Cd2 Se4 Sn1 in I-4
functional: r2SCAN+rVV10, with polar phonons by Feynman's polaron
effective mass of the large electron polaron: 0.144 mₑ

Si–S–Si(O) dimer terminated by HO on the left and OH on the right
functional: VASP (PBE, initial state)
O 1s chemical shift: 0.04 eV
Si 2p core-level shift of the left atom: 1.01 eV
Si 2p core-level shift of the right atom: 0.78 eV

TbPd3Ge4 in C2/m
functional: r²SCAN
D_calc: 8.89 g cm⁻³
E_hull (compound itself excluded from the hull): 115 meV per atom
DOS at EF: 0.43 per eV per atom

hcp Ru in P63/mmc, at 9 GPa
functional: EAM (force field)
remark: without LO-TO splitting
highest-frequency Γ mode without LO–TO splitting: 310 cm⁻¹

LaRhP in I41md
functional: r²SCAN
mean atomic volume: 20.6 A^3/atom

Na2LiAlF6 in Pnma
functional: r2SCAN+rVV10
formation enthalpy: -3.42 eV per atom

Ag1 Rh1 Ru1 Ti1 in F-43m
functional: MACE-MPA-0 (machine-learned potential)
frequency of the lowest Γ-point optical mode (negative values denote imaginary frequencies): 126.4 cm⁻¹

NaSrNi2N2 in P4/mmm
functional: r²SCAN
transport spin polarization (negative if minority spins dominate): 0.0 %
plasma frequency anisotropy (ωp,max − ωp,min): 7.07 eV

Al1 Ga1 N3 Y1 in Cc
functional: GGA-PBEsol
D_calc: 4.952 g cm⁻³
mean nearest-neighbour distance: 1.957 Å
a: 10.18 Å
b: 5.808 Å
lattice constant c: 5.163 Å
angle between the a and c axes of the conventional cell: 90.03 deg

Ag in Fm-3m, -1.5% biaxial strain in the (001) plane
functional: GGA-PBEsol
remark: doubtful: the k-mesh, or the interpolation on it, may be too coarse
elastic strain energy: 1.783 meV per atom
average in-plane stress (tensile positive): -1.457 GPa

B4 Fe4 Ni1 Zn1 in Pmm2
functional: r²SCAN
D_calc: 7.30 g cm⁻³
E_hull (compound itself excluded from the hull): 59 meV per atom
atomization energy per atom: 5.16 eV per atom
DOS at EF: 0.42 per eV per atom

Al1 As1
functional: HSE
calculated VBM–CBM gap: 2.12 eV
expt.: band gap = 2.16 eV

Co3 Sn2 Zr2 in P-4m2
functional: r²SCAN
D_calc: 8.32 g cm⁻³
E_hull (compound itself excluded from the hull): 23 meV per atom
atomization energy per atom: 4.98 eV per atom
DOS at EF: 0.47 per eV per atom

Cl1 K1 O3 in P2_13
functional: GGA-PBE
net magnetic moment μ: 0.00 μB per atom

Mn2 O6 Sn1 in P4_2/mnm
functional: r2SCAN+U
mean atomic volume: 10.2 A^3/atom

Ag1 Au1 Cl6 K2 in P2_1/c
functional: r2SCAN+rVV10
D_calc: 3.75 g cm⁻³
E_hull (compound itself excluded from the hull): 3 meV per atom
atomization energy per atom: 2.96 eV per atom